When a two-dimensional crystal of monoclinic zirconium triselenide (ZrSe3) (P21/m) (1-layer) is calculated with LDA, the VBM depth below vacuum is 5.45 eV. We ran r2SCAN+D4 on the (010) surface of Ca3Cu2O5 (Immm) (5.7 Å film) and found that its VBM depth below vacuum is 3.87 eV. When a cubic Sr6TiO8(100) slab (Fm-3m) (top layer Sr2TiO4, then O, from the bulk band edges) is calculated with r²SCAN, the VBM depth below vacuum is 4.38 eV. We ran r²SCAN on the (001) surface plane of orthorhombic zirconium oxide phosphate (Zr2O(PO4)2) (Cmce) (top layer O, then P, from the bulk band edges) and found that its VBM depth below vacuum is 10.19 eV. When a cubic Rb3Tm2Cu4Br13(100) slab (Pn-3) (top layer Rb3Br4 (out of Rb3Br5), then 2 Cu, from the bulk band edges) is calculated with r2SCAN+rVV10 (remark: 4f levels left out), the VBM depth below vacuum is 4.63 eV. When a monoclinic AgSbSe2F6(100) slab (C2/c) (top layer Se, then F, from the bulk band edges) is calculated with r²SCAN, the VBM depth below vacuum is 6.01 eV. We ran r²SCAN on an orthorhombic Y2ScN3(010) slab (Immm) (9.5 Å thick film) and found that its VBM depth below vacuum is 3.32 eV. We ran HISS on a monoclinic Pb2Ti3O8(110) slab (C2/m) (16.0 Å thick film) and found that its VBM depth below vacuum is 6.43 eV. We ran HSE06 on an orthorhombic BaLaAgSe2S(130) slab (Cmcm) (top layer Ag, then BaS, from the bulk band edges) and found that its VBM depth below vacuum is 4.87 eV. When an orthorhombic CuAlTeSe(110) slab (I212121) (top layer CuAlSe2, then CuAlTe2, from the bulk band edges) is calculated with r²SCAN, the VBM depth below vacuum is 5.18 eV. When a rhombohedral Li2CaAg2P2(10-11) slab (R-3m) (10.9 Å thick film) is calculated with r2SCAN+D4+SOC, the VBM depth below vacuum is 3.62 eV. When a neutral Pt monovacancy (next to 2 S and 4 Se) in a sheet of Pt2SSe3 (supercell size: 24 atoms) is calculated with HISS, the VBM depth below vacuum is 6.16 eV. When a neutral S monovacancy (next to 2 Al and 1 Ga) in a sheet of GaAlS3 (supercell size: 20 atoms) is calculated with HSE06 (remark: doubtful), the VBM depth below vacuum is 6.41 eV. When a monoclinic CaAgGe2O6(110) slab (C2/c) (top layer O, then Ca, from the bulk band edges) is calculated with r²SCAN, the VBM depth below vacuum is 6.21 eV. When a luzonite-type InGa3N4(110) slab (top layer InGaN2, then N, from the bulk band edges) is calculated with r²SCAN, the VBM depth below vacuum is 5.48 eV. We ran r²SCAN on the (111) surface of Rb2LiAlF6 (Fm-3m) and found that its VBM depth below vacuum is 6.87 eV. When a tetragonal double perovskite strontium zinc tungstate(101) slab (top layer a half layer of Zn, then O, from the bulk band edges) is calculated with HSE06, the VBM depth below vacuum is 5.99 eV. When the (100) surface of Ga3Al2P5 (C2) (17.2 Å film) is calculated with r²SCAN, the VBM depth below vacuum is 5.09 eV. When the (100) surface of C7H3NO4Pb (P21/c) (ending in half a plane of H over H, from the bulk band edges) is calculated with HSE06, the VBM depth below vacuum is 6.03 eV. When the (001) surface of MgNb2S4 (Pnnm) (8.4 Å film) is calculated with r2SCAN+rVV10, the VBM depth below vacuum is 4.37 eV. When a monoclinic Zn2Sn2SbAs3(001) slab (C2) (top layer a half layer of Sb, then Zn, from the bulk band edges) is calculated with r2SCAN+rVV10, the VBM depth below vacuum is 4.41 eV. When a cubic ZnMo2O4(110) slab (Fd-3m) (top layer MoO1.5 (out of MoO2), then ZnMoO2, from the bulk band edges) is calculated with r2SCAN+U, the VBM depth below vacuum is 4.50 eV. When a monoclinic Bi6ZnO8(SO4)2(001) slab (C2) (top layer a half layer of O, then O, from the bulk band edges) is calculated with HSE06, the VBM depth below vacuum is 7.73 eV. We ran HSE06 on an orthorhombic LiNO3·3H2O(001) slab (Cmcm) (top layer a half layer of Li, then O, from the bulk band edges) and found that its VBM depth below vacuum is 7.93 eV. When the (001) surface plane of monoclinic lithium tetrabromogallate (LiGaBr4) (P21/c) (top layer Br, then Br and Li, from the bulk band edges) is calculated with r2SCAN+rVV10, the VBM depth below vacuum is 7.39 eV. When a tetragonal perovskite strontium stannate(110) slab (top layer O, then Sn2O2, from the bulk band edges) is calculated with r²SCAN, the VBM depth below vacuum is 6.18 eV. When SrSnO3 (Pnma) is measured, the surface ionisation energy is 7.923 eV (film, 11 nm, in situ UPS). We ran r2SCAN+rVV10 on the (011) surface plane of orthorhombic strontium thioaluminate (SrAl2S4) (Cccm) and found that its VBM depth below vacuum is 6.76 eV. When a cubic Al4Sb3As(110) slab (P-43m) (top layer Al2SbAs, then Al, from the bulk band edges) is calculated with HSE06, the VBM depth below vacuum is 5.23 eV. We ran HSE06 on a cotunnite-type calcium hydride(100) slab (top layer H, then H and Ca, from the bulk band edges) and found that its VBM depth below vacuum is 5.89 eV. We ran r²SCAN on a trigonal SrIrTeO6(0001) slab (P312) (top layer a half layer of IrTe, then 3 O, from the bulk band edges) and found that its VBM depth below vacuum is 5.61 eV.